Calculated properties

| Formula | Symmetry | expt. | Theory | Bulk modulus [GPa] |
|---|---|---|---|---|
| CrAs2 | P-6m2 | - | vdW-DF3-opt1 | 106 |
| Er<sub>3</sub>Si<sub>3</sub>O<sub>10</sub>F | P2<sub>1</sub>/c | - | r2SCAN | 139 |
| In2Ga4AsPSb4 | Cm | - | PET-OMAD-S (machine-learned potential) | 49 |
| rock-salt NiO | - | bulk modulus 196 GPa (NaCl type, mean cation polyhedral modulus, equals crystal's by symmetry) | r2SCAN+U | 212 |
| CuMnO2 | C2/m | bulk modulus 116 GPa (monoclinic distorted delafossite, powder, synchrotron XRD in diamond anvil cell) | PBEsol, Reuss's bound at 300 K, on the crystal relaxed again in that | 96 |
| monoclinic Nb6C5 | C2/m | - | r2SCAN | 248 |
| SrCaO2 | R-3m | - | r2SCAN | 104 |
| Sc<sub>3</sub>Co<sub>2</sub>In<sub>3</sub> intermetallic | Immm | - | r2SCAN | 82 |
| YMn2B2 | I4/mmm, no. 139 | - | r2SCAN | 123 |
| MnSiN<sub>2</sub> | Pna2<sub>1</sub> | - | r2SCAN | 193 |
| LaTaNi2Si2 | P-6m2 | - | r2SCAN | 141 |
| Zr2CoSi2 | C2/m | - | r2SCAN | 160 |